| Formula | Space group | System | measured | Theory | Remark | Result |
|---|---|---|---|---|---|---|
| K2Ag | P6/mmm | - | - | r²SCAN | - | interband part of Im ε(ω) at a photon energy of 3 eV 2.3; interband part of Im ε(ω) at a photon energy of 5 eV 1.5 |
| Y2RhZn6 | P-3m1 | - | - | r²SCAN | - | σ<sub>abs</sub>/V for a small spherical nanoparticle in water at λ = 400–700 nm 17 μm²/μm³; σ<sub>abs</sub>/V for a small spherical nanoparticle in water at λ = 700–1350 nm 4.5 μm²/μm³ |
| RbLiHfS3 | Cmcm | Nb on Hf's site, in the growth that favours it most | - | r2SCAN with HSE06 band edges | - | defect formation energy at the valence band maximum (q = +1) -0.18 eV; defect formation energy at the valence band maximum (q = 0) 1.25 eV; defect formation energy at the valence band maximum (q = -1) 3.10 eV; defect formation energy at the valence band maximum (q = -2) 5.57 eV; defect formation energy at the valence band maximum (q = -3) 9.03 eV |
| Zr2O | P-3m1 | - | - | GGA-PBEsol | - | cell volume per atom 15.7 A^3/atom |
| MgH<sub>2</sub> (110) (P4<sub>2</sub>/mnm) covered by Sm<sub>2</sub>O<sub>2</sub>Te (101) (I4/mmm) | - | - | - | r2SCAN+rVV10 | - | work of interfacial separation 0.92 J/m^2; shortest film–substrate distance 2.04 Å; interface dipole Δ -2.00 eV |
| a-ZrO<sub>2</sub> with a crystalline Mo<sub>3</sub>YC<sub>4</sub> metal gate, with 2 interfacial O atoms per nm² | - | - | - | r²SCAN | a learned potential made the glass | work function of the separated electrode 4.129 eV; work of separation W<sub>sep</sub> without relaxation 3.437 J/m^2 |
| half-Heusler IrNbGe | - | - | - | HSE | - | a 5.963 Å; density ρ 11.21 g cm⁻³; average distance from each atom to its closest neighbor 2.582 Å |
| SrNa<sub>2</sub>GeS<sub>4</sub> | R3c | - | - | GGA-PBEsol | - | E<sub>form</sub> -1.21 eV per atom |
| In<sub>2</sub>Ba<sub>3</sub>Sb<sub>4</sub> | Pnnm | - | - | r2SCAN+rVV10 | - | elastic shear modulus 18.9 GPa; Young's modulus (Y) 47.5 GPa; Poisson ratio (ν) 0.26; density ρ 5.52 g cm⁻³; incompressibility K 30.7 GPa; elastic anisotropy index Aᵁ 0.89 |
| cubic SnBaO<sub>3</sub> | - | - | - | r2SCAN+rVV10 | - | net spin moment 0.00 μB per atom |
| Sn<sub>2</sub>MgPb<sub>2</sub>Se<sub>5</sub> | R-3m | - | - | PET-OMat-S (machine-learned potential) | - | cell volume per atom 27.4 A^3/atom |
| Al<sub>2</sub>Cs<sub>2</sub>As<sub>2</sub>O<sub>7</sub> | Imm2 | - | - | r²SCAN | - | Al-site V<sub>zz</sub> -1.06 ×10²¹ V/m²; EFG asymmetry parameter η at the Al site 0.00; absolute value of the nuclear quadrupole coupling constant of aluminum 3.77 MHz; max. NQR freq. (Al) 1.13 MHz; As-site V<sub>zz</sub> -24.7 ×10²¹ V/m²; EFG asymmetry parameter η at the As site 0.07 |
| Pt<sub>6</sub>Ba<sub>2</sub>SiB | R-3m | - | - | r²SCAN | - | EFG asymmetry parameter η at the B site 0.00; max. NQR freq. (B) 0.200 MHz |
| wurtzite-derived Zn<sub>2</sub>PN<sub>3</sub> | - | at 600 kelvin | - | r²SCAN | - | lattice thermal conductivity 13 W/m·K; lattice thermal conductivity κ<sub>l</sub> in the absence of isotopic disorder 13 W/m·K; κ<sub>lat</sub> (grain size 100 nm) 6.2 W/m·K; thermal diffusivity of the lattice 3.7 mm²/s; volumetric heat capacity at constant volume 3.49 MJ/(m³ K); heat-capacity-weighted mean anharmonic linewidth relative to frequency (%) 2.4 |
| AuIrZr<sub>4</sub> | P4/mmm | - | - | r²SCAN | - | interband part of Im ε(ω) at a photon energy of 3 eV 13; interband part of Im ε(ω) at a photon energy of 5 eV 10 |
| AlMnLa<sub>3</sub>Se<sub>7</sub> | P6<sub>3</sub> | - | - | r2SCAN+rVV10 | - | net spin moment 0.00 μB per atom |
| RhHgRbF<sub>6</sub> | P312 | - | - | r²SCAN | - | Rb-site V<sub>zz</sub> -2.99 ×10²¹ V/m²; EFG asymmetry parameter η at the Rb site 0.00; absolute value of the nuclear quadrupole coupling constant of rubidium 9.65 MHz; max. NQR freq. (Rb) 4.82 MHz; Rh-site V<sub>zz</sub> -1.99 ×10²¹ V/m²; EFG asymmetry parameter η at the Rh site 0.00 |
| ScYO<sub>2</sub>Te | P2<sub>1</sub>/m | electron carriers | - | HSE06 + SOC | - | thermoelectric power (TEP) at 900 K with doping of 1e+18 per cubic centimetre -653 μV K⁻¹; thermoelectric power (TEP) at 900 K with doping of 1e+19 per cubic centimetre -456 μV K⁻¹; thermoelectric power (TEP) at 900 K with doping of 1e+20 per cubic centimetre -263 μV K⁻¹; thermoelectric power (TEP) at 900 K with doping of 1e+21 per cubic centimetre -108 μV K⁻¹ |
| Nb<sub>6</sub>BaK<sub>5</sub>O<sub>18</sub> | P-3m1 | double counting: following, bands: r2scan, kelvin: 600 | - | r2SCAN+DMFT at 600 K, paramagnetic | - | DMFT gap in the paramagnetic phase 0.0 eV; m*/m<sub>band</sub> (DMFT) 1.08; Sommerfeld coefficient γ per formula unit from DMFT 19.0 mJ/(mol K²); maximum persistent local moment μ<sub>loc</sub> (one Cartesian component, paramagnetic DMFT) 0.08 μB; largest equal-time local moment ⟨m_z²⟩^(1/2) from dynamical mean-field theory (DMFT) 1.35 μB |
| InScS<sub>3</sub> | Fddd | - | - | r²SCAN | - | cell volume per atom 22.4 A^3/atom |
| C<sub>13</sub>H<sub>9</sub>BrN<sub>2</sub> | P-1 | - | - | r2SCAN+rVV10 | - | hole effective mass m<sub>h</sub>* at 12° from [010] 0.64 m₀; effective hole mass along a direction 15° from the a axis 4.0 m₀; valence-band hole effective mass at an angle of 7° to the reciprocal axis c* 16 m₀ |
| orthorhombic VBiO<sub>4</sub> | - | at 300 kelvin | VBiO4 (C2/c): thermal conductivity = 1.74 W/(m K) (polycrystal, 96% dense, 295 K, laser flash diffusivity with DSC heat capacity) | r²SCAN | - | a-axis phonon thermal conductivity κ<sub>ph</sub> 1.5 W/m·K; κ<sub>ph</sub> ∥ b 0.84 W/m·K; κ<sub>L</sub>,c 1.7 W/m·K |
| MoS<sub>2</sub> monolayer channel with an a-Si<sub>0.7</sub>In<sub>0.3</sub>O<sub>1.85</sub> dielectric | - | - | - | r²SCAN | a learned potential made the glass; this method failed its lab check | dielectric film density 3.319 g cm⁻³; optical dielectric constant of the insulator 2.547 |
| AuNi<sub>9</sub>Nb<sub>2</sub> | P4/mmm | - | - | r²SCAN | - | N(E<sub>F</sub>) with SOC 0.27 per eV per atom |